Within r²SCAN, Cu2HgSe4Si [I-42m] is found to have a bulk modulus K of 67 GPa.
Within r2SCAN+U, K(UO2)2(C2O4)2(OH)·2H2O [P2_1/m] is found to have a formation energy relative to the convex hull of 65 meV/atom and a ρ of 3.71 g/cc.
Within HSE06+D3, As2Ga4GeTe [I-42m] is found to have a theoretical band-gap energy of 1.11 eV.
Within the RPA on the volume (on r2SCAN's orbitals), Mg2ZnS3 [Cc] is found to have a RPA equilibrium volume of 21.51 Å³ per atom.
Ni2CrSnO6 [R3] was studied in HSE06, where its magnitude of the largest Cr magnetic moment within atomic spheres equals 2.36 Bohr magnetons and its magnitude of the largest Ni magnetic moment within atomic spheres equals 1.53 Bohr magnetons.
Within Boltzmann equation in PET-MAD, on a structure that the potential relaxed and DFT didn't, orthorhombic cadmium tin nitride (temperature: 300) is found to have an average lattice thermal conductivity at 300 K from the Boltzmann transport equation with a machine-learned potential of 30.92 W/(m·K), a κL along the highest-κL direction (BTE, MLIP, 300 K) of 33.32 W/(m·K), a smallest principal value of the MLIP-based BTE lattice thermal conductivity tensor at 300 K of 29.37 W/(m·K), a ratio of κL along the most conductive direction to that along the least conductive at 300 K (Boltzmann transport, ML interatomic potential) of 1.13, an average lattice thermal conductivity without isotope scattering at 300 K from the Boltzmann transport equation with a machine-learned interatomic potential of 33.09 W/(m·K) and a MLIP-BTE average phonon linewidth normalized by frequency at 300 K of 0.49 %.
Al2CoTa6 [P-62m] was studied in r²SCAN, where its formation energy per atom equals -0.20 eV/atom.
Within r2SCAN + spin-orbit coupling, hole carriers in RhSbZr [F-43m] (remark: The undoped crystal's own electrons and holes change the coefficient by 10 μV/K or more up to 10¹⁸ per cm³ at 900 K, and the second set's often at heavier doping and lower temperature too. Those values hang on the gap, and on giving electrons and holes the same relaxation time. HSE06 gives these bands a gap of 1.49 eV) is found to have a peak relaxation-time-normalized power factor at 300 K with S at least 100 μV K⁻¹ in absolute value of 10 ×10¹⁰ W/(m K² s).
Within r²SCAN, Au [I4/mmm] is found to have an occupation n_5d per Au atom of 9.8 and an occupied Au 5d band center relative to the Fermi level of -4.28 eV.
Within r²SCAN, MgS4Y2 [Cmc2_1] is found to have a formation energy per atom of -2.18 eV/atom.
Within r2SCAN+rVV10 with HSE06 band edges, Pnma Ni2Ge(001) on P63mc GaN(11-20) (remark: this method failed a lab check: a barrier's change between two metals on one substrate) is found to have an n-SBH of 1.10 eV and a p-SBH of 2.10 eV.
The (11-20) surface of Ru2CoCu [P-6m2] (3.9 Å film) was studied in HSE06, where its vacuum work function equals 4.15 eV.
MoN2Ta3 [P3m1] was studied in r²SCAN, where its formation energy per atom equals -0.71 eV/atom.
ZnTa2O6 [P42/mnm] was studied in B3PW91, where its theoretical min. direct gap equals 4.719 eV and its median optical excitation energy equals 9.056 eV. In experiments on ZnTa2O6 (Pbcn), the band gap is 4.36 eV.
Ca2CuO6Ta [P2_1/m] was studied in r²SCAN, where its ħω_p equals 0.32 eV, its root-mean-square Fermi velocity equals 1.15 ×10⁵ m/s, its ρ·λ equals 625 ×10⁻¹⁶ Ω m², its lowest free-carrier plasma energy equals 0.26 eV, its largest intraband plasma frequency equals 0.39 eV and its product of resistivity and electron mean free path along the most favourable axis equals 433 ×10⁻¹⁶ Ω m².
Within r2SCAN+rVV10, trigonal Co2AlSi2(01-11) on top of tetragonal CuGaSe2(110) is found to have a shortest interatomic distance across the interface of 2.34 Å and an interfacial dipole shift of -0.08 eV.
Within r2SCAN shifted to the HSE06 gap, BaF4 [P21/m] is found to have a theoretical onset energy in excess of the band gap Eg of 0.00 eV, a photon energy hν at the 10 per micron onset of direct absorption of 3.13 eV, a direct absorption coefficient at 589 nm of 0.00 per μm and a limiting efficiency of a 0.5-micrometre-thick solar cell based on the direct absorption spectrum of 3.2 %.
Al2PSb [P-4m2] ((110) biaxial strain, ε = +1%) was studied in r²SCAN, where its mean atomic volume equals 24.9 Å³ per atom.
CaCl6CsTi [C2] was studied in r2SCAN+U+rVV10, where its formation energy relative to the convex hull equals 51 meV/atom and its ρ equals 2.41 g/cc.
Ca2K3NpSe6 [C2/m] was studied in r2SCAN+rVV10, where its formation energy relative to the convex hull equals 24 meV/atom, its cohesive energy (E_coh) equals 4.12 eV/atom, its ρ equals 4.33 g/cc and its formation energy with SOC equals -1.765 eV/atom.
Within r²SCAN, Hf3Si2 on InAs(001) is found to have an interfacial energy of 0.02 J/m².
Bi4LiO14Ta3 [C2/c] was studied in PBEsol, where its hole eff. mass (directional harmonic avg.) equals 1.237 m0, its polycrystalline shear modulus in the Voigt-Reuss-Hill approximation equals 70.50 GPa, its Hill Young's modulus EH equals 178.3 GPa, its ν (Hill average) equals 0.265 and its longitudinal sound velocity vl (polycrystalline) equals 4.930 km/s.
Within r2SCAN+U, AlF6InV [P312] is found to have a formation energy relative to the convex hull of 60 meV/atom and a ρ of 3.59 g/cc.
bilayer Ruddlesden–Popper La327 [Cmcm] was studied in r2SCAN+U, where its unscreened plasma energy of the conduction electrons equals 1.87 eV, its lowest unscreened intraband plasma energy over electric-field directions equals 0.31 eV, its lowest plasmon energy equals 1.26 eV, its transparency window width above the plasmon energy equals 0.00 eV, its percentage of solar radiation absorbed by an opaque slab equals 81 % and its visible light transmission (VLT) through a 10 nm film equals 87 %. In experiments on it, the plasma energy is 0.478 eV (in the basal plane, 150 K, ab-plane reflectivity).
Within r²SCAN, La14ScY [P4/mmm] is found to have a zz component of the Y electric-field-gradient tensor in its principal axis system of -0.72 ×10²¹ V/m², a (Vxx − Vyy)/Vzz at the Y site of 0.00, a zz component of the Sc electric-field-gradient tensor in its principal axis system of -0.61 ×10²¹ V/m², a (Vxx − Vyy)/Vzz at the Sc site of 0.00, an absolute value of eQV_zz/h at the scandium nucleus of 3.23 MHz and a highest-frequency Sc NQR line of 0.693 MHz.
The (110) surface of ScHfTaO6 [P42nm] was studied in r²SCAN, where its non-dissociative H2 adsorption energy with the r2SCAN functional equals -0.25 eV.
Be2Sn2AsP3 [C2] was studied in r2SCAN shifted to the HSE06 gap, where its n (λ = 589 nm, E at 13° to a) equals 3.43, its refractive index for 589 nm light polarised parallel to the b-axis equals 3.63 and its refractive index (589 nm, 13° from c) equals 3.66.
a Rh3Sn(1 0 0) slab [I4/mmm] (7.9 Å thick) was studied in PBEsol, where its vacuum work function equals 4.79 eV.
Within r2SCAN+DMFT at 600 K, paramagnetic, NiSc3AlS7 [P63] is found to have a highest DMFT-calculated instantaneous local moment along the quantization axis of 1.79 Bohr magnetons, a largest long-lived local moment along one axis in paramagnetic DMFT of 1.70 Bohr magnetons and a paramagnetic DFT+DMFT gap of 1.87 eV.
Within HSE06, Pt2SSe [Fmmm] (-1.5% uniaxial strain parallel to [100]) is found to have a lowest ω_opt(Γ) (< 0 if imaginary) of 82.75 cm⁻¹.
Within r²SCAN, tetragonal cesium pertechnetate is found to have a formation energy relative to the convex hull of 5 meV/atom, a cohesive energy (E_coh) of 4.91 eV/atom and a ρ of 3.83 g/cc.
Within r²SCAN, a (11-20)-oriented surface of natrotantite (Na2O11Ta4) (terminated by 2 O (out of TaO2) over half a layer of O, 2 Ta, 2 O, Ta (out of TaO2) and 2 O) is found to have a γ_surf of 1.03 J/m².